Neon (Ne) has no positive atomic electron affinity: its atomic anion is unbound.

The atomic electron affinity of tellurium (Te) is 190 kJ/mol.